First-principles data

DFT-HSE06 gives Cs2KCa2F7 (cesium potassium calcium fluoride) (I4/mmm, No. 139) a calculated direct band gap of 8.26 eV, a density of 3.59 g/cm³ and an energy above the convex hull of competing phases of 23 meV atom⁻¹.

DFT-HSE06 predicts that S2SbTl (P21/m, No. 11) has a calculated direct band gap of 1.67 eV and a density of 5.95 g/cm³. Measurements on S2SbTl (P-1) find a smallest direct gap of 1.69 eV (300 K, reflectivity). Measurements on S2SbTl (weissbergite, P-1) find a density of 6.1 g/cm³ (X-ray).

r2SCAN+rVV10 gives K3AuTe2 (potassium gold telluride) (C2/c, No. 15) a calculated direct band gap of 2.45 eV.

DFT-HSE06 gives Cu2GaAlS4 (copper gallium aluminum sulfide) (I-4, No. 82) a calculated direct band gap of 2.66 eV.

r2SCAN+U predicts that ZnMnV4O8 (I-4) has a calculated direct band gap of 1.29 eV.

PBE+D3 gives NH4SF3 (P-1) a calculated direct band gap of 2.61 eV.

DFT-HSE06 gives BrCl3V2 (R-3m, No. 166) a calculated direct band gap of 4.13 eV.

DFT-HSE06 gives CsAuSe2 (C2/c) a calculated direct band gap of 1.72 eV.

HSEsol predicts that TlAuS2 (thallium gold sulfide) (P4/mbm, No. 127) has a calculated direct band gap of 1.16 eV, a density of 7.96 g/cm³ and an energy above the convex hull of competing phases of 33 meV atom⁻¹.

DFT-r2SCAN predicts that PaCuP2 (protactinium copper phosphide) (P3m1, No. 156) has a calculated direct band gap of 1.07 eV.

DFT-HSE06 gives CCaO3 (P21/m, No. 11) a calculated direct band gap of 6.53 eV.

DFT-HSE06 predicts that Al2N2O2Si (P21/m, No. 11) has a calculated direct band gap of 5.10 eV. In experiments on Al2N2O2Si (beta-sialon, P63/m), the band gap is 5.0 eV (ceramic).

DFT-HSE06 predicts that TiO2 (titanium oxide) (C2/m, No. 12) has a calculated direct band gap of 4.18 eV. Measurements on TiO2 (anatase, I41/amd) find a smallest direct gap of 3.5 eV.

DFT-HSE06 gives TiSnO4 (titanium tin oxide) (I-4m2, No. 119) a calculated direct band gap of 4.33 eV.

DFT-HSE06 predicts that CsCuO (cesium copper oxide) (Cmcm, No. 63) has a calculated direct band gap of 2.45 eV, a density of 4.35 g/cm³ and an energy above the convex hull of competing phases of -59 meV atom⁻¹.

DFT-HSE06 gives O7P2Tc (Pa-3, No. 205) a calculated direct band gap of 3.37 eV.

DFT-HSE06 gives GePb2Se2Te (P3m1, No. 156) a calculated direct band gap of 0.88 eV.

DFT-PBE predicts that MgTe2 (magnesium telluride) (Pnnm, No. 58) has a calculated direct band gap of 0.75 eV.

DFT-r2SCAN gives Na2MgC4 (sodium magnesium carbide) (P-4m2, No. 115) a calculated direct band gap of 4.36 eV.

DFT-HSE06 gives Cs2BaSrI6 (cesium barium strontium iodide) (P21/c, No. 14) a calculated direct band gap of 5.10 eV.

DFT-HSE06 predicts that Cl3KrMo (P63/mmc, No. 194) has a calculated direct band gap of 3.07 eV and a density of 2.33 g/cm³.

DFT-PBE gives Hf2WO7 (hafnium tungsten oxide) (P-3, No. 147) a calculated direct band gap of 4.06 eV.

r2SCAN+U gives NiCoFeO4 (nickel cobalt iron oxide) (Imma, No. 74) a calculated direct band gap of 1.65 eV.

DFT-HSE06 predicts that HgSiTe4Tl2 (I-42m, No. 121) has a calculated direct band gap of 1.03 eV.

DFT-HSE06 gives La2TiO5 (lanthanum titanium oxide) (P21/m, No. 11) a calculated direct band gap of 5.16 eV.

DFT-r2SCAN gives BLiMgO3 (C2/c, No. 15) a calculated direct band gap of 5.63 eV.

DFT-HSE06 predicts that BKNa2O3 (Pmmn, No. 59) has a calculated direct band gap of 3.94 eV.

DFT-PBE gives CsNaSe (cesium sodium selenide) (P213, No. 198) a calculated direct band gap of 1.93 eV.

DFT-HSE06 predicts that AlPO4 (P6cc) has a calculated direct band gap of 7.39 eV.

DFT-HSE06 predicts that Cs2PbTa2O7 (Imm2) has a calculated direct band gap of 4.77 eV.

DFT-HSE06 predicts that Br4La4O4Te3 (P2, No. 3) has a calculated direct band gap of 2.16 eV.

DFT-HSE06 predicts that TlCuS (thallium copper sulfide) (Pnma, No. 62) has a calculated direct band gap of 1.01 eV.